When orthorhombic rubidium ferrite (RbFeO2) in Pna21, No. 33 is calculated with DFT-r2SCAN, the V/N is 17 A^3/atom. Experimentally, RbFeO2 (Pbca) has a volume of 16.86 Å³/atom (298 K, diffraction). When the (100) surface of Fr2WOCl5 in I4mm (3.6 Å film) is calculated with DFT-HSE06, the WF is 4.4 eV. When trigonal LaY2LuO6 in P3m1, No. 156 is calculated with AM05, the calculated direct band gap is 4.185 eV. When monoclinic trilithium tantalate (Li3TaO4) in P2/c, No. 13 is calculated with r²SCAN shifted to the HSE06 gap, the long-wavelength limit of the optical refractive index n_∞ is 1.91, the electronic dielectric constant is 3.64, the index of refraction at 589 nm is 1.94, the Δn(λ → ∞) is 0.052, the birefringence value (Δn) at λ = 589 nm is 0.055 and the Abbe number V_d is 43. We ran HSE06 + SOC on holes in the valence band of monoclinic BeSiAsP in Cc, No. 9 and found that its 300 K Seebeck coefficient when doped to 1e+18 carriers per cubic centimeter is 465 uV/K, its 300 K Seebeck coefficient when doped to 1e+19 carriers per cubic centimeter is 278 uV/K, its 300 K Seebeck coefficient when doped to 1e+20 carriers per cubic centimeter is 131 uV/K and its 300 K Seebeck coefficient when doped to 1e+21 carriers per cubic centimeter is 44 uV/K. When triclinic CsKSnTeSe2 in P-1, No. 2 is calculated with r²SCAN+rVV10, the K NQCC (absolute value) is 0.968 MHz, the highest NQR transition frequency for K is 0.504 MHz, the principal component of the electric field gradient at the tin site is 12.9 ×10²¹ V/m², the η of the EFG at Sn is 0.82, the principal component of the electric field gradient at the tellurium site is -48.6 ×10²¹ V/m² and the η of the EFG at Te is 0.51. We ran r²SCAN+rVV10 on tetragonal NaAlPo2 in I4/mcm, No. 140 and found that its formation energy relative to the convex hull is 0.0 meV per atom, its E_coh per atom is 3.02 eV/atom, its mass per unit volume is 6.28 g/cm³ and its DFT+SOC formation energy is -0.480 eV/atom. When orthorhombic Ca3Pt3In in Cmcm, No. 63 is calculated with DFT-r2SCAN, the volume-normalised absorption cross-section of a small spherical particle in water over 400–700 nm is 27 μm²/μm³ and the volume-normalised absorption cross-section of a small spherical particle in water over 700–1350 nm is 6.8 μm²/μm³.